Calculated properties

r²SCAN run on AcInO2Se [P21/m] finished: indium electric field gradient (Vzz) = -11.1 ×10²¹ V/m², η of the EFG at In = 0.76, In NQCC (absolute value) = 207 MHz, highest-frequency In NQR line = 32.8 MHz, actinium electric field gradient (Vzz) = 17.2 ×10²¹ V/m², η of the EFG at Ac = 0.42
r²SCAN run on double perovskite Sr2EuSbO6 finished: VBM offset between the two spin channels = 0.83 eV, E_CBM(opposite spin) − E_CBM = 3.40 eV
r²SCAN run on Ni2Si [P-62m] finished: electronic DOS at the Fermi energy = 0.30 per eV per atom
r²SCAN run on Sc3SbTe2 [C2/m], Immm atomic arrangement finished: density of states N(E) averaged over approximately EF ± 0.4 eV = 0.636 states/eV per atom
r2SCAN+rVV10 run on Sr5YTe6 [C2/m] finished: ρλ along the worst axis = 55.5 ×10⁻¹⁶ Ω m²
HSE run on Ag3Ga2AlSe6(110) slab [I-4], terminated by 3 Se, with Ag3GaAl2 beneath, from the bulk band edges finished: conduction band minimum below the vacuum level = 4.48 eV
r²SCAN run on Zr8Sn [I4/mmm] finished: number of interstitial electrons per formula unit = 0.07
r²SCAN run on Ba2HfF8 [Cm] finished: bulk modulus = 54 GPa
r²SCAN run on Y3Cu4P4O2 [I4/mmm] finished: copper electric field gradient (Vzz) = -4.72 ×10²¹ V/m², η of the EFG at Cu = 0.65, Cu NQCC (absolute value) = 25.1 MHz, highest-frequency Cu NQR line = 13.4 MHz, oxygen electric field gradient (Vzz) = 1.22 ×10²¹ V/m², η of the EFG at O = 0.00
HSE06 + spin-orbit coupling run on Mg2ZnTe3 [Cc], p-type transport finished: (S²σ/τ)_max at T = 300 K = 7.4 ×10¹⁰ W/(m K² s), (S²σ/τ)_max at T = 600 K = 20 ×10¹⁰ W/(m K² s), (S²σ/τ)_max at T = 900 K = 33 ×10¹⁰ W/(m K² s)
PET-OMat-S (machine-learned potential) run on Mg2NiAu3 [R-3m] (remark: without LO-TO splitting) finished: highest Γ-point phonon frequency = 272 cm-1
HSE06 + spin-orbit coupling run on BaAu2F12 [P-4m2], electrons as charge carriers finished: absolute Seebeck coefficient S(T = 600 K) at doping level N = 1e+18 cm⁻³ = -725 uV/K, absolute Seebeck coefficient S(T = 600 K) at doping level N = 1e+19 cm⁻³ = -526 uV/K, absolute Seebeck coefficient S(T = 600 K) at doping level N = 1e+20 cm⁻³ = -330 uV/K, absolute Seebeck coefficient S(T = 600 K) at doping level N = 1e+21 cm⁻³ = -142 uV/K
r²SCAN run on Ba2MgGa [Cmcm] finished: bulk modulus = 23 GPa
r2SCANh run on Zn2HfSnW2O12 [P21212] finished: V/N = 11.3 A^3/atom
r2SCAN+rVV10 run on α-germanium selenide [Pnma] finished: cell parameter a = 10.97 Å, lattice constant b = 3.798 Å, lattice constant c = 4.539 Å [measured: a = 10.833, b = 3.836, c = 4.395 Å (orthorhombic alpha-GeSe, single crystal, 250.7 K, Pnma setting, single-crystal XRD, on the paper's own axes)]
r2SCAN+rVV10 run on AuNbS3 [P21/m] finished: stiffness matrix element C44 = 18.3 GPa, stiffness matrix element C55 = 4.1 GPa, stiffness matrix element C66 = 7.8 GPa, stiffness matrix element C15 = 4.3 GPa, stiffness matrix element C25 = -1.7 GPa, stiffness matrix element C35 = -5.3 GPa